Ti2PtN [Cmcm]
functional: r²SCAN
ε′(633 nm): 3.9
imaginary part of the dielectric function at 633 nm: 24

RbIn3Br4 [Cmmm, #65]
functional: r2SCAN+rVV10
Rb 4p orbital occupancy per atom: 6.0
Rb 4p-band center vs. VBM (occupied states): -10.89 eV
In 5s orbital occupancy per atom: 1.9
In 5s-band center vs. VBM (occupied states): -3.08 eV
In 5p orbital occupancy per atom: 0.8
Br 4p orbital occupancy per atom: 5.4

Ag4Al [C2/m, #12], Pd_{Ag}, 1 out of 24
functional: r²SCAN
energy of substitution: -0.8 eV

orthoferrite YbFeO3 [Pnma]
functional: r2SCAN+U
Yb 5d orbital occupancy per atom: 1.2
Yb 5d-band center vs. VBM (occupied states): -3.32 eV
Yb 4f orbital occupancy per atom: 13
Yb 4f-band center vs. VBM (occupied states): -1.60 eV
Fe 3d orbital occupancy per atom: 5.7
Fe 3d-band center vs. VBM (occupied states): -5.47 eV

high-pressure clinoenstatite (magnesium metasilicate) [C2/c, #15]
functional: r²SCAN
remark: without LO-TO splitting
highest-frequency Γ mode without LO–TO splitting: 1072 cm⁻¹
expt.: MgSiO3 (R-3): highest zone-centre phonon 802 cm⁻¹ (powder, 293 K, Raman spectroscopy)

TlZn2AuO4(10-14) slab [R-3m, #166]
functional: r²SCAN
work function φ: 5.2 eV

Y12Co6Al [Im-3, #204]
functional: r²SCAN
Vzz at the Y nucleus: 3.89 ×10²¹ V/m²
η of the EFG at Y: 0.97
Vzz at the Co nucleus: -4.85 ×10²¹ V/m²
η of the EFG at Co: 0.94
unsigned quadrupole coupling constant (QCC) of Co: 49.3 MHz
highest Co NQR frequency: 9.57 MHz

Cu3Zn(P2O7)2 [P21/c, #14]
functional: r2SCAN+U
formation energy: -2.0 eV per atom

Rb2TeCl6 [I4/m]
functional: DD-RSH-CAM
theoretical widest band gap in the vicinity of the Fermi level: 4.577 eV
theoretical energy gap between occupied and unoccupied states: 4.577 eV
expt.: Rb2TeCl6 (Fm-3m): optical gap 2.38 eV (300 K, diffuse reflectance)

YMg3Au4 [P4/mmm, #123]
functional: r²SCAN
Vzz at the Y nucleus: -1.56 ×10²¹ V/m²
η of the EFG at Y: 0.00

fluorite cadmium fluoride
functional: LDA
formation energy: -2.4 eV per atom
expt.: formation enthalpy -164.9 kcal/mol (298 K)

Ta2Nb3CN4 [P-6m2, #187]
functional: BEEF-vdW
V/N: 11 A^3/atom

PtRuO4 [Cmmm, #65]
functional: HSE
theoretical band gap Eg: 1.4 eV

Li8Nb2O9 [P-1, #2]
functional: r²SCAN
E_hull: 0.0 meV atom⁻¹
E_coh: 5.23 eV per atom
crystallographic density Dx: 3.56 g cm⁻³

RbK2InCl4 [P2/m, #10], ε_biax = -1.5% in the (001) plane
functional: r²SCAN
V/N: 32 A^3/atom

P63/mmc InSe(0001) on P63/mmc Li3P(0001)
functional: r2SCAN+rVV10
interface separation energy: 0.46 J/m^2
shortest interatomic distance across the interface: 2.61 Å
potential step due to the interface dipole: 1.43 eV

TaPt8Al2 [C2/m]
functional: r²SCAN
(ρλ)_max (worst transport axis): 27.9 ×10⁻¹⁶ Ω m²

Cmcm Y3Ge4(001) on P-3m1 MgAl2C2(10-11)
functional: r2SCAN+rVV10
remark: this method failed a lab check: work of separation
interface separation energy: 1.19 J/m^2

cotunnite-type lead bromide [Pnma, #62]
functional: r2SCAN+rVV10 and r2SCAN
Fröhlich coupling constant α for electrons: 3.67
electron polaron binding energy: 61 meV
polaron mass for electrons: 1.8 m0
average ħω_LO: 16 meV

Ba2ScO3 [Immm, #71], uniaxial ε_[001] = +1.5%, ε⊥ = 0
functional: r²SCAN
lowest ω_opt(Γ) (< 0 if imaginary): 80.66 cm⁻¹

HgTe (mercury telluride) [F-43m, #216], ε_biax = -1.2% in the (001) plane
functional: PET-MAD-S 1.6+D3(BJ) (machine-learned potential)
lowest ω_opt(Γ) (< 0 if imaginary): 106.1 cm⁻¹
κl,avg (300 K): 1.173 W/m·K
κ_lat ⊥ c at room temperature: 1.153 W/m·K
phonon thermal conductivity along the c-axis at room temperature: 1.213 W/m·K
average κL at room temperature (isotopically pure): 1.176 W/m·K
expt.: unstrained HgTe (F-43m): thermal conductivity 0.02 W/(cm K); unstrained HgTe (sphalerite, F-43m): thermal conductivity 2 W/(m K) (300 K)

SiTeS [C2/m], (40-1) surface
functional: r2SCAN+rVV10
γ_surf: 0.1 J/m^2

HoPO4 [I41/amd]
functional: PBE0
remark: 4f levels left out
theoretical minimum direct energy gap: 8.81 eV

Y3RuAl3 [C2/m, #12]
functional: r²SCAN
Y 4d orbital occupancy per atom: 2.0
normalized first moment of the occupied Y 4d projected density of states about EF: -1.75 eV
Ru 4d orbital occupancy per atom: 7.6
normalized first moment of the occupied Ru 4d projected density of states about EF: -2.09 eV
Al 3p orbital occupancy per atom: 2.2
normalized first moment of the occupied Al 3p projected density of states about EF: -2.16 eV